When the hafnium vacancy in HfO2 in Pca2_1 is calculated with r²SCAN (remark: v_Hf(-4) may not be converged; v_Hf can rearrange into a lower defect), the transition level (2−/4−) above Ev is 1.11 eV.
When RbNaMo3O10 in Pnma is calculated with r2SCAN + spin-orbit coupling, the valence-band spin splitting Δv is 0.00 meV, the valence-band spin-splitting coefficient α is 0.00 eV Å, the SOC-induced conduction-band spin splitting is 0.00 meV and the CB spin-splitting coefficient α is 0.00 eV Å.
We ran r2SCAN+rVV10 shifted to the HSE06 gap on C11H11NO3S in P-1 and found that its RI at 589 nm (vibration direction 17° from b) is 1.59, its refractive index at 589 nm in a direction 35° from the a axis is 1.89 and its principal index of refraction at λ = 589 nm with vibration direction 25° from c is 2.04.
We ran r²SCAN on CrNi9Al2 in P4/mmm and found that its optical dielectric constant (real part, 633 nm) is -14 and its imaginary dielectric function ε2(633 nm) is 30.
We ran r²SCAN on Mg2ZnAs2 in P3m1 and found that its density is 4.38 g cm⁻³, its ΔE vs. competing phases is 9 meV per atom and its atomisation energy per atom is 2.73 eV/atom.
When RbCaP3O9 in P-6c2 is calculated with r²SCAN, the first-neighbor distance r(P–O) is 1.49 Å, the first-neighbor distance r(Ca–O) is 2.33 Å and the first-neighbor distance r(Rb–O) is 2.93 Å.
When Ba2BiFeO5 in Cmc2_1 is calculated with r2SCAN+U, the E_form is -2.19 eV/atom.
We ran vdW-DF3-opt2 on fluorite-type AuIn2 and found that its average volume per atom is 24.2 A^3/atom. Experimentally, it has a volume of 22.91 Å³/atom (diffraction).
We ran r²SCAN on CsCl-type YbIn and found that its Yb 5d PDOS per atom integrated over occupied states is 1.8, its DOS-weighted average of E − EF over occupied Yb 5d states is -2.87 eV, its Yb 4f PDOS per atom integrated over occupied states is 13.8, its DOS-weighted average of E − EF over occupied Yb 4f states is -0.34 eV, its In 5s PDOS per atom integrated over occupied states is 1.0 and its DOS-weighted average of E − EF over occupied In 5s states is -5.63 eV.
When Ta3W2Fe in P4/mmm is calculated with r²SCAN, the elastic constant C11 is 376 GPa, the elastic constant C12 is 168 GPa, the elastic constant C13 is 162 GPa, the elastic constant C33 is 397 GPa, the elastic constant C44 is 75.6 GPa and the elastic constant C66 is 75.3 GPa.
When Ca2Os2Ge2C in C2/m (+3.6% shear strain between [010] and [001]) is calculated with HISS, the lowest zone-center optical phonon frequency (negative if imaginary) is 111.9 cm-1.
We ran r2SCAN+rVV10 on CaRh(OH)Te2 in R3m and found that its shear elastic modulus is 23.1 GPa and its elastic modulus is 60.7 GPa.
When AgNi(CO3)2 in C2/c is calculated with HSE, the theoretical Eg is 1.76 eV.
When CaLaMg2 in P4/mmm is calculated with r²SCAN, the average QTAIM atomic volume of Ca is 18.3 Å^3, the average QTAIM atomic volume of La is 33.7 Å^3 and the average QTAIM atomic volume of Mg is 37.3 Å^3.
When CF2OS in P21/c is calculated with r2SCAN+D3(BJ), the lowest zone-center optical phonon frequency (negative if imaginary) is 31.23 cm-1, the mean high-frequency relative permittivity is 2.333 and the long-wavelength index of refraction (isotropic average) is 1.527.
We ran HSE on Bi2O3 in P-421c (+1% uniaxial strain along [110]) and found that its unit-cell parameter a is 7.925 Å, its c-axis lattice parameter is 5.657 Å, its density is 8.713 g cm⁻³, its avg. NN distance rNN is 2.102 Å, its shortest center-to-vertex distance in the O coordination polyhedron is 2.099 Å and its longest O–X distance (X = first-shell neighbor) is 2.364 Å. Measurements on unstrained Bi2O3 (β, P-421c) find a = 7.741, c = 5.634 Å (metastable phase). Measurements on unstrained Bi2O3 (β, tetragonal, P-421c) find a density of 9.14 g/cm³.